Atomic electron affinity
- C: 1.26 eV
- Pd: 0.56 eV
- Ge: 1.23 eV
- Si: 1.39 eV
- H: 0.75 eV
- Nb: 0.92 eV